formula; symmetry; case; theory; remark; result; measured
B2 YRh; Pm-3m; -; B3LYP; -; lattice constant a 3.453 Å; a = 3.41 Å (CsCl type, 298 K)
TiIn3; I4/mmm; -; r2SCAN; -; "lattice constant a 4.187 Å; lattice constant c 9.589 Å; density 7.752 g/cm³; mean distance to the nearest neighbour 2.960 Å"; -
Ba2RuInO6; Fm-3m; -; r2SCAN; not the ground state; "lattice constant a 8.216 Å; density 7.025 g/cm³; mean distance to the nearest neighbour 2.168 Å"; -
AlBNP; Pmm2; -1% biaxial strain in the (010) plane; r2SCAN; -; "lattice constant a 2.769 Å; lattice constant b 3.374 Å; lattice constant c 4.723 Å; density 3.114 g/cm³; mean distance to the nearest neighbour 1.790 Å; shortest distance from Al to its first shell of neighbours 1.907 Å"; -
Mg2Zn5O7; Imm2; copper incorporated on the zinc sublattice (Cu_Zn) (site 1 of 3), substitution level 1/10; r2SCAN; -; "lattice constant a 3.203 Å; lattice constant b 22.32 Å; lattice constant c 4.609 Å; mean distance from the doped site to its 4 nearest neighbours 1.969 Å; change in volume per atom -0.393 %"; -
BaHo2ZnO5; Pnma; -; PBEsol; -; "lattice constant a 12.196 Å; lattice constant b 5.648 Å; lattice constant c 6.991 Å"; a = 12.342, b = 5.712, c = 7.071 Å (powder X-ray Rietveld refinement, on the paper's own axes)
low quartz (SiO2); -; -; r2SCAN; -; "lattice constant a 4.925 Å; lattice constant c 5.423 Å; density 2.627 g/cm³; mean distance to the nearest neighbour 1.612 Å; shortest distance between two atoms 1.612 Å"; a = 4.91, c = 5.4 Å (low quartz (trigonal), low-temperature form, called beta in source), density = 2.65 g/cm³ (β-quartz (low-temperature, trigonal), 298 K)
FeAl5; P-62m; opposite spins on successive (0001) layers; PBEsol; -; "lattice constant a 4.712 Å; lattice constant c 4.422 Å; density 3.725 g/cm³; mean distance to the nearest neighbour 2.638 Å"; -